DFT results

According to PBE+U, CaNi₂O₄ [P2/c] has a formation energy of -1.7 eV per atom.

At the optB88-vdW level, NbZn [P2₁/m] (remark: doubtful: it includes the strain energy of another functional's geometry) shows a formation energy of 0.0 eV per atom.

At the r2SCAN level, Y4Ti3O12 [P-1] shows a formation energy of -3.6 eV per atom.

According to r2SCAN+D4, Hg₂SiSeS₃ [P1] (remark: doubtful: it includes the strain energy of another functional's geometry) has a formation energy of -0.5 eV per atom.

In experiments on Pb3O4 (P42/mbc), the formation enthalpy is -171.7 kcal/mol (red lead, 298 K). According to HSE06, minium (Pb₃O₄) (remark: doubtful: it includes the strain energy of another functional's geometry) has a formation energy of -1.0 eV per atom.

According to r2SCAN+D3(BJ), Ca₂CdI₆ [P3̄1m] has a formation energy of -1.7 eV per atom.

At the HSE06 level, BaAg₂ [Cmmm] (remark: doubtful: it includes the strain energy of another functional's geometry) shows a formation energy of -0.3 eV per atom.

At the r2SCAN level, Ba₂VInAl₂S₈ [P4̄2m] shows a formation energy of -1.6 eV per atom.

At the r2SCAN level, Sc₆MnRu₅ [Immm] shows a formation energy of -0.5 eV per atom.

At the LDA level, BSF [R3m] (remark: doubtful: it includes the strain energy of another functional's geometry) shows a formation energy of -1.7 eV per atom.

According to r2SCAN, SrRuIrGa₂ [I4̄m2] has a formation energy of -0.5 eV per atom.

According to r2SCAN, HgCo₂S₄ [Fd3̄m] has a formation energy of -0.4 eV per atom.

At the r2SCAN+U level, SrCr₂ReO₆ [R3̄] shows a formation energy of -2.3 eV per atom.

At the LDA level, Ba₂TiFeO₆ [Fm3̄m] (remark: doubtful: it includes the strain energy of another functional's geometry) shows a formation energy of -2.8 eV per atom.

At the r2SCAN level, Ba₃Ga₂SnGe [Imm2] shows a formation energy of -0.7 eV per atom.

According to SevenNet-0 (machine-learned potential), Hf₄ZrTiN₄ [P2/m] has a formation energy of -1.5 eV per atom.

According to r2SCAN+rVV10, K2V2Br5Cl [Amm2] (remark: not the ground state) has a formation energy of -1.8 eV per atom.

At the r2SCAN level, GeRuSiO₆ [P3̄1m] shows a formation energy of -1.8 eV per atom.

Experimentally, YAg (Pm-3m) has a formation enthalpy of -53.6 kJ/mol. At the r2SCAN level, CsCl-type YAg shows a formation energy of -0.3 eV per atom.

At the r2SCANh level, RhBe8Sn3Si4As16 [I-4] shows a formation energy of -0.2 eV per atom.

According to r2SCAN, MgTi₃N₄ [Cmmm] has a formation energy of -1.8 eV per atom.

At the r2SCAN level, La₂ZnIrO₆ [R3̄] shows a formation energy of -2.5 eV per atom.

At the PET-OMat-S (machine-learned potential) level, Zr₄AgGa [I422] shows a formation energy of -0.2 eV per atom.

At the r2SCAN level, ordered YMg₁.₅Zn₁.₅ [R3m] shows a formation energy of -0.3 eV per atom.

According to r2SCAN+U, Zn₅Co₁₉O₃₂ [R3m] has a formation energy of -1.4 eV per atom.

At the HSE06 level, CGe13Si2 [P3m1] (remark: doubtful: it includes the strain energy of another functional's geometry) shows a formation energy of 0.2 eV per atom.

According to r2SCAN, Sc₃S₄ [I4̄3d] has a formation energy of -2.0 eV per atom.

At the HSE06 level, Y2O2Te [I4/mmm] shows a formation energy of -3.1 eV per atom.

At the r2SCAN level, ordered Cd₀.₈Zn₀.₂S [Cmc2₁] shows a formation energy of -0.8 eV per atom.

At the MACE-MPA-0 (machine-learned potential) level, Sr₂Sn₄Te₅S [C2/m] shows a formation energy of -0.8 eV per atom.

According to r2SCAN+rVV10, AmI₂ [P2₁/c] has a formation energy of -1.6 eV per atom.

According to HSE06, RbSc₃Ta₂W₂O₁₆ [C2/c] has a formation energy of -2.9 eV per atom.